With r2SCAN+rVV10, we obtain for sodium bismuth oxide (NaBiO2) [Fdd2] a density of 7.30 g/cm³, an energy above competing phases of 40 meV/atom and a cohesive energy of 3.83 eV/atom. With HSE, we obtain for TiO(SeO4) [Cc] a calculated band gap of 4.4 eV. With r²SCAN, we obtain for strontium yttrium sulfide (SrYS2) [P63/mmc] a density of 4.17 g/cm³, an energy above competing phases of 79 meV/atom and a states at Fermi level of 0.28 per eV per atom. With Vashishta (force field), we obtain for indium phosphide (InP) (uniaxial strain ∥ [001]: -1.5%) a volume of 25 Å³/atom. When unstrained InP (F-43m) is measured, the volume is 25.03 Å³/atom (diffraction). Calculations on defect chalcopyrite ZnIn2Se4 with r²SCAN yield an electronic permittivity by r2SCAN of 6.88. In the lab, ZnIn2Se4 (I-4) shows an electronic permittivity of 6.84 (film, nanostructure, transmittance and reflectance). Calculations on chalcopyrite ZnSnP2 [I-42d] with r²SCAN yield a density of 4.52 g/cm³, an energy above competing phases of -26 meV/atom and a cohesive energy of 3.15 eV/atom. Experimentally, it has a density of 4.53 g/cm³ (chalcopyrite, from lattice constants). With r2SCAN+U, we obtain for barium manganese oxide (BaMn5O6) [C2] a largest atomic moment of 4.01 μB, a magnetisation of 0.00 T and a lead of parallel spins over the best other order of -134 meV per magnetic atom. Calculations on hexagonal SmH3O3 with GGA-PBE yield a largest spin moment on one atom of 4.959 μB. Calculations on Au with PET-OMAD-S (machine-learned potential) yield a Poisson's ratio (Hill average) of 0.447, a longitudinal speed of sound in a polycrystal of 3.089 km/s, a transverse speed of sound in a polycrystal of 0.954 km/s and an elastic Debye temperature of 126.0 K. In the lab, it shows a Poisson's ratio of 0.422, a longitudinal speed of sound of 3.24 km/s (approximate), a transverse speed of sound of 1.2 km/s (polycrystal, 295 K) and a Debye temperature of 170 K (fcc, 298 K). Calculations on potassium barium iridium germanide (KBaIr2Ge6) [Amm2] with r²SCAN yield a density of 7.91 g/cm³, an energy above competing phases of 57 meV/atom, a cohesive energy of 4.40 eV/atom and a states at Fermi level of 0.44 per eV per atom. Calculations on Y2BiSe3I3 [Pmmn] with r2SCAN+D4 yield a density of 5.09 g/cm³ and an energy above competing phases of 16 meV/atom. Calculations on cesium sodium iron sulfide (Cs2NaFe2S4) [C2] with r²SCAN yield a density of 3.47 g/cm³, an energy above competing phases of -11 meV/atom and a cohesive energy of 3.74 eV/atom.